Calculated properties

DFT-r2SCAN gives tetragonal AgCuHgGeSe₄ (I4̄, #82) ((100) in-plane biaxial strain of -1%) a V/N of 24.7 Å3/atom.
DFT-PBEsol predicts that NiPdPb3 (Pnma) has a V/N of 22.1 Å3/atom.
DFT-r2SCAN gives rhombohedral La₂RhAl₃ (R3̄m, #166) a V/N of 20.9 Å3/atom.
DFT-HSE06 predicts that pyrophanite (MnTiO₃) has a V/N of 10.8 Å3/atom. Measurements on it find a volume of 10.89 Å³/atom (diffraction).
r2SCAN+rVV10 predicts that C18H28CoN6O12 (P-1) has a V/N of 8.8 Å3/atom.
SevenNet-l3i5 (machine-learned potential) gives rhombohedral CaGa₂Sb₂O₇ (R32, #155) a V/N of 16.4 Å3/atom.
DFT-r2SCAN gives monoclinic Li₄RhSiO₆ (C2, #5) a V/N of 8.3 Å3/atom.
r2SCAN+rVV10 gives trigonal VW₃S₄Te₄ (P3m1, #156) a V/N of 21.5 Å3/atom.
PET-MAD-S 1.6 (machine-learned potential) gives orthorhombic ZrGe (Pnma, #62) a V/N of 18.9 Å3/atom.
DFT-r2SCAN gives cubic VFeCoZn (F4̄3m, #216) a V/N of 11.9 Å3/atom.
DFT-PBEsol predicts that Co2SiGe (Cm) (-1.6% uniaxial strain along [001]) has a V/N of 12.1 Å3/atom.
DFT-r2SCAN predicts that CaMg5Au (Cmcm) has a V/N of 23.3 Å3/atom.
DFT-r2SCAN gives Sc8Ti10N21 (Cm) a V/N of 11.0 Å3/atom.
DFT-r2SCAN predicts that Au2InGaTe4 (I-42m) has a V/N of 31.7 Å3/atom.
PET-MAD-S 1.6 (machine-learned potential) predicts that rhombohedral Ir₄Bi₃SbSe₄ (R3, #146) has a V/N of 21.1 Å3/atom.
DFT-r2SCAN gives rhombohedral SrMg₂Zn₂Ge₂ (R3̄m, #166) a V/N of 20.6 Å3/atom.
DFT-r2SCAN predicts that monoclinic FePdAs (P2₁/m, #11) has a V/N of 14.6 Å3/atom.
r2SCAN+rVV10 predicts that rhombohedral La₂PtP (R3̄m, #166) has a V/N of 27.1 Å3/atom.
DFT-r2SCAN gives monoclinic AuIn₈Sn₂ (C2/m, #12) a V/N of 26.5 Å3/atom.
DFT-r2SCAN predicts that rhombohedral Cs₂PbSe₂O₈ (R3̄m, #166) has a V/N of 18.0 Å3/atom.
PET-OMat-S (machine-learned potential) gives orthorhombic CaIrGaSn (Cmc2₁, #36) (under an applied pressure of 2 GPa) a V/N of 20.6 Å3/atom.
DFT-PBEsol predicts that orthorhombic Cu₃TaS₂Te₂ (Cmm2, #35) (under an applied pressure of 4 GPa) has a V/N of 20.8 Å3/atom.
r2SCAN+rVV10 predicts that GaTiSe3 (P21/m) has a V/N of 23.5 Å3/atom.
r2SCAN+D4 gives orthorhombic ZrSe₅ (Cmcm, #63) a V/N of 26.7 Å3/atom.